Al$_{12}$Pd$_7$Sr$_2$ in P$\bar{6}$, hexagonal / r²SCAN / energy above hull: 9 meV/atom / cohesive energy: 4.32 eV/atom / states at Fermi level: 0.36 per eV per atom / unenhanced Sommerfeld coefficient: 17.6 mJ/(mol K²) / density: 5.69 g/cm³
Y3Ni4Ge4 in Immm / r²SCAN / energy above hull: 26 meV/atom / cohesive energy: 4.98 eV/atom / states at Fermi level: 0.53 per eV per atom / unenhanced Sommerfeld coefficient: 13.9 mJ/(mol K²) / density: 7.18 g/cm³
MnYBa$_2$Te$_5$ in Cmc2$_1$, orthorhombic / r²SCAN+rVV10 / energy above hull: 41 meV/atom / cohesive energy: 4.28 eV/atom / states at Fermi level: 0.33 per eV per atom / unenhanced Sommerfeld coefficient: 6.93 mJ/(mol K²) / density: 5.57 g/cm³ / formation energy with spin-orbit coupling: -1.521 eV/atom
Pd3Ag2Sb2 in R-3m / r²SCAN / energy above hull: 56 meV/atom / cohesive energy: 3.56 eV/atom / states at Fermi level: 0.21 per eV per atom / unenhanced Sommerfeld coefficient: 3.43 mJ/(mol K²) / density: 10.12 g/cm³ / formation energy with spin-orbit coupling: -0.250 eV/atom
GaAuCu$_6$ in P$\bar{6}$m2, hexagonal / r²SCAN / energy above hull: 9 meV/atom / cohesive energy: 3.77 eV/atom / states at Fermi level: 0.25 per eV per atom / unenhanced Sommerfeld coefficient: 4.72 mJ/(mol K²) / density: 10.64 g/cm³ / formation energy with spin-orbit coupling: -0.071 eV/atom
IrCa$_2$Sb$_2$ in C2/m, monoclinic / r²SCAN+rVV10 / energy above hull: 67 meV/atom / cohesive energy: 4.38 eV/atom / states at Fermi level: 0.45 per eV per atom / unenhanced Sommerfeld coefficient: 5.35 mJ/(mol K²) / density: 6.91 g/cm³ / formation energy with spin-orbit coupling: -0.852 eV/atom
PdCuZn in I4mm / r²SCAN / energy above hull: 102 meV/atom / cohesive energy: 3.45 eV/atom / states at Fermi level: 0.36 per eV per atom / unenhanced Sommerfeld coefficient: 2.55 mJ/(mol K²) / density: 9.89 g/cm³
SnPd$_2$U$_2$ in P4/mbm, tetragonal / r²SCAN / energy above hull: 27 meV/atom / cohesive energy: 4.98 eV/atom / states at Fermi level: 1.00 per eV per atom / unenhanced Sommerfeld coefficient: 11.80 mJ/(mol K²) / density: 11.77 g/cm³ / formation energy with spin-orbit coupling: -0.505 eV/atom [experiment: Sommerfeld coefficient 203 mJ/(mol K²) (from the specific heat)]
BiNbHf in C2/m, monoclinic / r²SCAN / energy above hull: 64 meV/atom / cohesive energy: 5.13 eV/atom / states at Fermi level: 0.70 per eV per atom / unenhanced Sommerfeld coefficient: 4.95 mJ/(mol K²) / density: 11.28 g/cm³ / formation energy with spin-orbit coupling: -0.078 eV/atom
Ba2CrH6 in Fm-3m / r²SCAN / energy above hull: 23 meV/atom / cohesive energy: 2.88 eV/atom / states at Fermi level: 0.30 per eV per atom / unenhanced Sommerfeld coefficient: 6.30 mJ/(mol K²) / density: 4.21 g/cm³
PuBiO$_4$ in I4$_1$/amd, tetragonal / r²SCAN / energy above hull: 33 meV/atom / cohesive energy: 5.13 eV/atom / states at Fermi level: 0.26 per eV per atom / unenhanced Sommerfeld coefficient: 3.66 mJ/(mol K²) / density: 10.8 g/cm³ / formation energy with spin-orbit coupling: -2.264 eV/atom
Zr4AuIn3 in P4/mmm / r²SCAN / energy above hull: 9 meV/atom / cohesive energy: 4.64 eV/atom / states at Fermi level: 0.57 per eV per atom / unenhanced Sommerfeld coefficient: 10.64 mJ/(mol K²) / density: 8.83 g/cm³ / formation energy with spin-orbit coupling: -0.480 eV/atom
La$_5$Sb$_2$AsN in P4/mmm, tetragonal / r²SCAN+rVV10 / energy above hull: 103 meV/atom / cohesive energy: 5.23 eV/atom / states at Fermi level: 0.70 per eV per atom / unenhanced Sommerfeld coefficient: 14.85 mJ/(mol K²) / density: 6.35 g/cm³ / formation energy with spin-orbit coupling: -1.385 eV/atom
AuPt$_2$Pd$_5$ in C2/m, monoclinic / r²SCAN / energy above hull: 81 meV/atom / cohesive energy: 4.38 eV/atom / states at Fermi level: 1.42 per eV per atom / unenhanced Sommerfeld coefficient: 26.88 mJ/(mol K²) / density: 15.02 g/cm³ / formation energy with spin-orbit coupling: 0.023 eV/atom
FeTa$_8$ in I4/mmm, tetragonal / r²SCAN / energy above hull: 51 meV/atom / cohesive energy: 7.57 eV/atom / states at Fermi level: 1.03 per eV per atom / unenhanced Sommerfeld coefficient: 21.78 mJ/(mol K²) / density: 16.07 g/cm³ / formation energy with spin-orbit coupling: 0.018 eV/atom
Ga$_8$Zn$_3$Sr$_3$ in C2/m, monoclinic / r²SCAN / energy above hull: 104 meV/atom / cohesive energy: 2.68 eV/atom / states at Fermi level: 0.34 per eV per atom / unenhanced Sommerfeld coefficient: 11.2 mJ/(mol K²) / density: 5.84 g/cm³
La6Co2In in Immm / r²SCAN / energy above hull: 43 meV/atom / cohesive energy: 4.11 eV/atom / states at Fermi level: 1.03 per eV per atom / unenhanced Sommerfeld coefficient: 21.96 mJ/(mol K²) / density: 6.75 g/cm³
HoPd2Ge2 in I4/mmm, No. 139 / r²SCAN / energy above hull: 0.0 meV/atom / states at Fermi level: 0.46 per eV per atom / unenhanced Sommerfeld coefficient: 5.40 mJ/(mol K²) / density: 9.65 g/cm³
BiPtHf$_6$ in Pm$\bar{3}$, cubic / r²SCAN / energy above hull: 91 meV/atom / cohesive energy: 6.08 eV/atom / states at Fermi level: 0.63 per eV per atom / unenhanced Sommerfeld coefficient: 11.92 mJ/(mol K²) / density: 14.7 g/cm³ / formation energy with spin-orbit coupling: -0.305 eV/atom
Au5Ge2Sb2 in C2/m / r²SCAN / energy above hull: 129 meV/atom / cohesive energy: 3.23 eV/atom / states at Fermi level: 0.42 per eV per atom / unenhanced Sommerfeld coefficient: 8.82 mJ/(mol K²) / density: 11.21 g/cm³ / formation energy with spin-orbit coupling: 0.095 eV/atom
BiSn$_4$Sb in Pmmm, orthorhombic / r²SCAN+rVV10 / energy above hull: 115 meV/atom / cohesive energy: 3.09 eV/atom / states at Fermi level: 0.50 per eV per atom / unenhanced Sommerfeld coefficient: 7.14 mJ/(mol K²) / density: 7.83 g/cm³ / formation energy with spin-orbit coupling: 0.117 eV/atom
Mg$_{10}$LaBa in Pmmm, orthorhombic / r²SCAN / energy above hull: 21 meV/atom / cohesive energy: 2.00 eV/atom / states at Fermi level: 0.55 per eV per atom / unenhanced Sommerfeld coefficient: 15.7 mJ/(mol K²) / density: 2.59 g/cm³
CaNi3P2 in C2/m / r²SCAN / energy above hull: 36 meV/atom / cohesive energy: 4.60 eV/atom / states at Fermi level: 0.52 per eV per atom / unenhanced Sommerfeld coefficient: 7.32 mJ/(mol K²) / density: 5.62 g/cm³
PrPd2Al in Pnma / r²SCAN / energy above hull: 0.0 meV/atom / states at Fermi level: 0.48 per eV per atom / unenhanced Sommerfeld coefficient: 4.48 mJ/(mol K²) / density: 8.07 g/cm³
Pt$_{12}$MgY$_3$ in P4/mmm, tetragonal / r²SCAN / energy above hull: 7 meV/atom / cohesive energy: 6.08 eV/atom / states at Fermi level: 0.77 per eV per atom / unenhanced Sommerfeld coefficient: 29.1 mJ/(mol K²) / density: 16.37 g/cm³ / formation energy with spin-orbit coupling: -0.901 eV/atom
Sr8Zn2Ga in C2/m / r²SCAN / energy above hull: 50 meV/atom / cohesive energy: 1.95 eV/atom / states at Fermi level: 0.58 per eV per atom / unenhanced Sommerfeld coefficient: 15.1 mJ/(mol K²) / density: 3.42 g/cm³
IrNi$_3$La$_2$P$_4$ in P$\bar{4}$m2, tetragonal / r²SCAN / energy above hull: 64 meV/atom / cohesive energy: 5.30 eV/atom / states at Fermi level: 0.29 per eV per atom / unenhanced Sommerfeld coefficient: 6.9 mJ/(mol K²) / density: 8.06 g/cm³ / formation energy with spin-orbit coupling: -1.045 eV/atom
Ga$_3$Ni$_5$ in Pbam, orthorhombic / r²SCAN / energy above hull: 0.0 meV/atom / cohesive energy: 4.33 eV/atom / states at Fermi level: 0.53 per eV per atom / unenhanced Sommerfeld coefficient: 10.00 mJ/(mol K²) / density: 9.08 g/cm³
SnScTe$_3$ in P2$_1$/m, monoclinic / r²SCAN+rVV10 / energy above hull: 49 meV/atom / cohesive energy: 3.83 eV/atom / states at Fermi level: 0.36 per eV per atom / unenhanced Sommerfeld coefficient: 4.20 mJ/(mol K²) / density: 5.73 g/cm³ / formation energy with spin-orbit coupling: -0.785 eV/atom
Fe$_3$Ti$_2$Si$_4$ in Cmce, orthorhombic / r²SCAN / energy above hull: 57 meV/atom / cohesive energy: 5.15 eV/atom / states at Fermi level: 0.44 per eV per atom / unenhanced Sommerfeld coefficient: 9.27 mJ/(mol K²) / density: 5.52 g/cm³
WTa$_2$ in P$\bar{3}$m1, trigonal / r²SCAN / energy above hull: 19 meV/atom / cohesive energy: 8.02 eV/atom / states at Fermi level: 0.95 per eV per atom / unenhanced Sommerfeld coefficient: 6.75 mJ/(mol K²) / density: 17.55 g/cm³ / formation energy with spin-orbit coupling: -0.057 eV/atom
iridium disulfide (IrS$_2$) in C2/m, monoclinic / r²SCAN / energy above hull: 49 meV/atom / cohesive energy: 4.82 eV/atom / states at Fermi level: 0.35 per eV per atom / unenhanced Sommerfeld coefficient: 2.49 mJ/(mol K²) / density: 8.52 g/cm³ / formation energy with spin-orbit coupling: -0.470 eV/atom [experiment: IrS2 (Pnma): cohesive energy 4.77 eV per atom, formation enthalpy -138 kJ/mol; IrS2 (orthorhombic, Pnma): density 8.43 g/cm³]